With r²SCAN, we obtain for Ac2CuO4 in I4/mmm a B$_{0}$ of 152 GPa.
With r2SCAN+rVV10, we obtain for orthorhombic IrSiTe in #43 a B$_{0}$ of 148 GPa.
Calculations on RbLaNb2O7 in P4/mmm with r²SCAN yield a B$_{0}$ of 84 GPa.
With r²SCAN, we obtain for rhombohedral TiTa$_{2}$N$_{4}$ in #166 a B$_{0}$ of 325 GPa.
With r²SCAN, we obtain for tetragonal Au$_{2}$AgGe in #123 a B$_{0}$ of 114 GPa.
With r²SCAN, we obtain for tetragonal SrAl$_{4}$Sb$_{2}$O$_{12}$ in #87 a B$_{0}$ of 159 GPa.
Calculations on tetragonal La$_{2}$Pd$_{3}$AuGa$_{4}$ in #115 with r²SCAN yield a B$_{0}$ of 106 GPa.
Calculations on rhombohedral PtAuAg$_{2}$ in #160 with MACE-MPA-0 (machine-learned potential) yield a B$_{0}$ of 128 GPa.
With r²SCAN, we obtain for tetragonal SrCu$_{2}$InSn in #129 a B$_{0}$ of 62 GPa.
With PET-OMat-S (machine-learned potential), we obtain for tetragonal TaPd$_{2}$Ni in #123 a B$_{0}$ of 200 GPa.
Calculations on RbTaOI₂Br₂ in #5 with rVV10 yield a B$_{0}$ of 22 GPa.
Calculations on rhombohedral Nb$_{2}$Zn$_{3}$Al in #166 with r²SCAN yield a B$_{0}$ of 156 GPa.
With r2SCAN+rVV10, we obtain for orthorhombic PdTe$_{4}$ in #53 a B$_{0}$ of 41 GPa.
Calculations on tetragonal W$_{4}$Mo$_{5}$ in #139 with r²SCAN yield a B$_{0}$ of 295 GPa.
With r²SCAN, we obtain for tetragonal Ag$_{3}$SbO$_{4}$ in #76 a B$_{0}$ of 93 GPa.
With r²SCAN, we obtain for orthorhombic CaPdAs$_{2}$ in #63 a B$_{0}$ of 62 GPa.
With GGA-PBEsol, we obtain for tetragonal ordered Hf$_{0.5}$Zr$_{0.5}$TiSb in #107 a B$_{0}$ of 129 GPa.
With rev-vdW-DF2, we obtain for cubic Sr$_{3}$CdS$_{4}$ in #221 a B$_{0}$ of 54 GPa.
Calculations on orthorhombic Y$_{2}$CrFeIn in #47 (1/1 superlattice) with GGA-PBEsol yield a B$_{0}$ of 85 GPa.
With r²SCAN, we obtain for monoclinic Pd$_{4}$Pt$_{2}$Sn in #12 a B$_{0}$ of 199 GPa.
With r²SCAN, we obtain for orthorhombic Sr$_{2}$ZnRuO$_{5}$ in #36 a B$_{0}$ of 94 GPa.
Calculations on tiemannite (HgSe) with PBE0 yield a B$_{0}$ of 51 GPa. Experimentally, HgSe (F-43m) has a bulk modulus of 50 GPa.
With GGA-PBEsol, we obtain for GaAl4As5 in Imm2 a B$_{0}$ of 72 GPa.
With r2SCAN+rVV10, we obtain for SrSiF6 in R-3m a B$_{0}$ of 78 GPa.